DFT results

Task: estimate the r²SCAN result for a random alloy of Cu0.492Pt0.508 (Fm-3m).
Answer: cell volume per atom 14 A^3/atom

Task: estimate the r²SCAN result for Ti₅W₄Al₂B₄C₅ (P6₃/mmc).
Answer: cell volume per atom 11 A^3/atom

Task: estimate the GGA-PBEsol result for Fe₃PtNi₄ (Pmmm) (uniaxial strain ε = +0.5% along [100]).
Answer: cell volume per atom 11 A^3/atom

Task: estimate the GGA-PBEsol result for HgS (P42/mnm).
Answer: cell volume per atom 27 A^3/atom
When HgS (F-43m) is measured, the volume is 25.05 Å³/atom (diffraction).

Task: estimate the r²SCAN result for ScNiAl₄ (Pmma).
Answer: cell volume per atom 16 A^3/atom

Task: estimate the GGA-PBEsol result for PbTaNbV₂O₁₁ (R3m).
Answer: cell volume per atom 15 A^3/atom

Task: estimate the GGA-PBEsol result for TiMg (P4/nmm).
Answer: cell volume per atom 19 A^3/atom

Task: estimate the r²SCAN result for KAmO3 (Pm-3m).
Answer: cell volume per atom 15 A^3/atom

Q: What does r²SCAN give for IrSbAs (P2₁/c)?
A: The cell volume per atom is 20 A^3/atom.

Task: estimate the HSE result for Zr₄C₃O (Pm3̄m).
Answer: cell volume per atom 13 A^3/atom

Q: What does EAM (force field) give for Ti5Co4Al (P4/mmm) (-2% biaxial strain in the (110) plane) (remark: doubtful: it relaxed to a cell whose proportions differ from the given one's by over 8%)?
A: The cell volume per atom is 15 A^3/atom.

Task: estimate the PET-OMat-S (machine-learned potential) result for scheelite-type CaWO₄ (+2% biaxial strain parallel to (100)) (remark: doubtful: this method may have relaxed the cell to another structure than the given one).
Answer: cell volume per atom 13 A^3/atom
In experiments on unstrained CaWO4 (I41/a), the volume is 13.02 Å³/atom (298 K, diffraction).

Task: estimate the r2SCAN+rVV10 result for YMnBr (P3̄m1).
Answer: cell volume per atom 25 A^3/atom

Task: estimate the GGA-PBEsol result for CrNi₅ (Cmmm).
Answer: cell volume per atom 10 A^3/atom

Task: estimate the GGA-PBEsol result for MgZn₃S₄ (P4̄3m) (-1.5% biaxial strain parallel to (001)).
Answer: cell volume per atom 20 A^3/atom

Task: estimate the r2SCAN+rVV10 result for o'-P₂O₅.
Answer: cell volume per atom 11 A^3/atom
In experiments on it, the volume is 11.69 Å³/atom (diffraction).

Q: What does SevenNet-0 (machine-learned potential) give for FeCoPd4Ni5 (Cm)?
A: The cell volume per atom is 13 A^3/atom.

Task: estimate the HSE result for rocksalt NpBi.
Answer: cell volume per atom 32 A^3/atom

Task: estimate the TM result for HfW₂Sn (P2₁/m).
Answer: cell volume per atom 18 A^3/atom

Q: What does r2SCAN+rVV10 give for Ba₆TeSe₄ (Cmcm)?
A: The cell volume per atom is 39 A^3/atom.

Task: estimate the r²SCAN result for Y₂Ni₃Ga (P6₃/mmc).
Answer: cell volume per atom 16 A^3/atom

Task: estimate the r²SCAN result for KB₃H₈ (P2₁/m).
Answer: cell volume per atom 10 A^3/atom
Experimentally, it has a volume of 10.01 Å³/atom (221 K, diffraction).

Q: What does r²SCAN give for Cu2Se (P4212)?
A: The cell volume per atom is 19 A^3/atom.
In the lab, Cu2Se (F-43m) shows a volume of 16.60 Å³/atom (diffraction).

Q: What does r2SCAN+U give for KSrFeAmO6 (F-43m)?
A: The cell volume per atom is 13 A^3/atom.

Task: estimate the PET-MAD-S 1.6 (machine-learned potential) result for S (P3₂21).
Answer: cell volume per atom 28 A^3/atom
In experiments on S (Fddd), the volume is 25.78 Å³/atom (diffraction).

Task: estimate the r²SCAN result for Zn₂SiS₄ (I4̄2m).
Answer: cell volume per atom 21 A^3/atom

Task: estimate the r²SCAN result for SrSnNbN₃ (Pna2₁).
Answer: cell volume per atom 18 A^3/atom

Task: estimate the r²SCAN result for LaSi (Cmcm).
Answer: cell volume per atom 26 A^3/atom
When LaSi (Pnma) is measured, the volume is 25.16 Å³/atom (diffraction).

Q: What does r²SCAN give for AuCu₂SbS₄ (I4̄2m) (uniaxial strain ε = -2% along [001])?
A: The cell volume per atom is 21 A^3/atom.

Q: What does r²SCAN give for Sr3Sc(BO3)3 (R-3)?
A: The cell volume per atom is 12 A^3/atom.
When Sr3Sc(BO3)3 (R-3) is measured, the volume is 12.20 Å³/atom (diffraction).

Task: estimate the PET-OMat-S (machine-learned potential) result for Cu₂SiS₃ (Imm2).
Answer: cell volume per atom 18 A^3/atom

Task: estimate the PBEsol+D3(BJ) result for Ga₄TeS₃H₄ (P1) (remark: doubtful: it relaxed to a cell whose proportions differ from the given one's by over 8%).
Answer: cell volume per atom 18 A^3/atom